Calculations on FeBe₃ [Pm3̄m] with r2SCAN, harmonic yield a lowest zone-center optical phonon frequency from r2SCAN (imaginary modes shown as negative) of 445 cm⁻¹, a r2SCAN maximum zone-center phonon frequency without the nonanalytic correction of 600 cm⁻¹, a r2SCAN frequency of the softest cell-doubling mode (imaginary shown as negative) of 220 cm⁻¹, a r2SCAN most negative phonon frequency (0 if no imaginary modes) of 0 cm⁻¹, a highest r2SCAN phonon frequency of 630 cm⁻¹ and a mean phonon wavenumber at the r²SCAN level of 440 cm⁻¹.
With r2SCAN+rVV10, harmonic, we obtain for KPaO₃ [Pm3̄m] (element: K) a lowest zone-center optical phonon frequency from r2SCAN (imaginary modes shown as negative) of 110 cm⁻¹, a r2SCAN maximum zone-center phonon frequency without the nonanalytic correction of 455 cm⁻¹, a r2SCAN frequency of the softest cell-doubling mode (imaginary shown as negative) of -62 cm⁻¹, a r2SCAN most negative phonon frequency (0 if no imaginary modes) of -62 cm⁻¹, a highest r2SCAN phonon frequency of 835 cm⁻¹ and a frequency of the octahedral tilting phonon from r2SCAN (imaginary values given as negative) of -62 cm⁻¹.
With r2SCAN, harmonic, we obtain for AlN [Fm-3m] a lowest zone-center optical phonon frequency from r2SCAN (imaginary modes shown as negative) of 466 cm⁻¹, a r2SCAN maximum zone-center phonon frequency without the nonanalytic correction of 466 cm⁻¹, a r2SCAN frequency of the softest cell-doubling mode (imaginary shown as negative) of 306 cm⁻¹, a r2SCAN most negative phonon frequency (0 if no imaginary modes) of 0 cm⁻¹, a highest r2SCAN phonon frequency of 905 cm⁻¹ and a mean phonon wavenumber at the r²SCAN level of 500 cm⁻¹. Experiment gives AlN (F-43m) a highest zone-centre phonon of 646 cm⁻¹ (film, infrared spectroscopic ellipsometry).
With r2SCAN+rVV10, harmonic, we obtain for TiTeS [P3̄m1] a lowest zone-center optical phonon frequency from r2SCAN (imaginary modes shown as negative) of 33 cm⁻¹, a r2SCAN maximum zone-center phonon frequency without the nonanalytic correction of 359 cm⁻¹, a r2SCAN frequency of the softest cell-doubling mode (imaginary shown as negative) of 17 cm⁻¹, a most negative phonon frequency at the r²SCAN level (negative denotes imaginary, 0 if there are no imaginary modes) of 0 cm⁻¹, a highest r2SCAN phonon frequency of 361 cm⁻¹ and a mean phonon wavenumber at the r²SCAN level of 176 cm⁻¹.
Calculations on Pd3W4S14 [P312] with r2SCAN+rVV10, harmonic yield a lowest zone-center optical phonon frequency from r2SCAN (imaginary modes shown as negative) of 3 cm⁻¹, a r2SCAN maximum zone-center phonon frequency without the nonanalytic correction of 446 cm⁻¹, a r2SCAN frequency of the softest cell-doubling mode (imaginary shown as negative) of 2 cm⁻¹, a r2SCAN most negative phonon frequency (0 if no imaginary modes) of 0 cm⁻¹, a highest r2SCAN phonon frequency of 446 cm⁻¹ and a mean phonon wavenumber at the r²SCAN level of 266 cm⁻¹.
Calculations on SrRu₂Si₂ [I4/mmm] with r2SCAN, harmonic yield a lowest zone-center optical phonon frequency from r2SCAN (imaginary modes shown as negative) of 126 cm⁻¹, a r2SCAN maximum zone-center phonon frequency without the nonanalytic correction of 398 cm⁻¹, a r2SCAN frequency of the softest cell-doubling mode (imaginary shown as negative) of 81 cm⁻¹, a r2SCAN most negative phonon frequency (0 if no imaginary modes) of 0 cm⁻¹, a highest r2SCAN phonon frequency of 423 cm⁻¹ and a mean phonon wavenumber at the r²SCAN level of 232 cm⁻¹.
Calculations on LuAuSi [P6̄m2] with r2SCAN, harmonic yield a lowest zone-center optical phonon frequency from r2SCAN (imaginary modes shown as negative) of 88 cm⁻¹, a r2SCAN maximum zone-center phonon frequency without the nonanalytic correction of 305 cm⁻¹, a r2SCAN frequency of the softest cell-doubling mode (imaginary shown as negative) of 33 cm⁻¹, a r2SCAN most negative phonon frequency (0 if no imaginary modes) of 0 cm⁻¹, a highest r2SCAN phonon frequency of 360 cm⁻¹ and a mean phonon wavenumber at the r²SCAN level of 155 cm⁻¹.
With r2SCAN, harmonic, we obtain for Mg₃Sc₂Si₃O₁₂ [Pnma] a lowest zone-center optical phonon frequency from r2SCAN (imaginary modes shown as negative) of 74 cm⁻¹, a r2SCAN maximum zone-center phonon frequency without the nonanalytic correction of 1039 cm⁻¹, a r2SCAN frequency of the softest cell-doubling mode (imaginary shown as negative) of 41 cm⁻¹, a r2SCAN most negative phonon frequency (0 if no imaginary modes) of 0 cm⁻¹, a highest r2SCAN phonon frequency of 1081 cm⁻¹ and a mean phonon wavenumber at the r²SCAN level of 464 cm⁻¹.